Computed values

| formula | symmetry | functional | remark | heat of formation [eV per atom] | experimental value |
|---|---|---|---|---|---|
| Ga2 S3 | P6122 | r2SCAN | - | -0.78 | Ga2 S3 (Cc): formation enthalpy = -516 kJ/mol (298 K, thermochemical tables) |
| As1 In8 P7 | P3m1 | PBEsol | - | -0.20 | - |
| Ag1 Al1 Mg2 Te4 | I-4 | HSE06 | - | -0.76 | - |
| Al3 In1 Sr2 | Cm | r2SCAN | - | -0.37 | - |
| Ge1 Mg1 O4 Zn1 | Cm | PBEsol | - | -1.89 | - |
| IrAu3 | I4/mmm | SOGGA | - | 0.36 | - |
| Au2 Rh1 Zn1 | P4/mmm | r2SCAN | - | -0.15 | - |
| C4 Nb1 Si2 W1 | P3m1 | PBEsol | - | 0.13 | - |
| Al2 Fe1 Ni1 Rh4 | P4/mmm | r2SCAN | - | -0.66 | - |
| AgAl(CO3)(OH)2 | Imma | r2SCAN | - | -1.63 | - |
| In2 O2 Se2 Zn1 | C2 | r2SCAN | - | -1.05 | - |
| Ga6 Nb1 Ti1 | P4/mmm | PBEsol | - | -0.41 | - |
| Al5 Ga6 Mg1 Nb3 O24 | Cm | r2SCAN | - | -2.70 | - |
| WCo5 | Cmmm | LDA | doubtful: it includes the strain energy of another functional's geometry | -0.01 | - |
| CaCu3MnRu3O12 | R-3 | r2SCAN+U | - | -1.47 | - |
| stenonite (Sr2Al(CO3)F5) | - | r2SCAN | - | -3.41 | - |
| CdPbTe2 | R3m | LDA | doubtful: it includes the strain energy of another functional's geometry | -0.18 | - |
| Cl1 O3 Rb1 | R3m | revPBE | it relaxed far from the starting structure | -0.60 | formation enthalpy = -392.4 kJ/mol (298 K) |
| Hf1 N2 Ti1 | P4/mmm | r2SCAN | - | -1.89 | - |
| Cu1 Pt4 Se8 | F-43m | r2SCAN | - | -0.40 | - |
| farringtonite (Mg3(PO4)2) | - | r2SCAN | - | -2.85 | formation enthalpy = -3780.7 kJ/mol, or -3.0141 eV/atom (farringtonite, 298 K) |
| Bi1 Se5 Sn4 | I4 | r2SCAN+rVV10 | - | -0.37 | - |
| In1 Sc1 Se3 | Cmc21 | r2SCAN+rVV10 | - | -1.29 | - |
| double perovskite Sr2AlTaO6 | Fm-3m | HSEsol | - | -3.29 | - |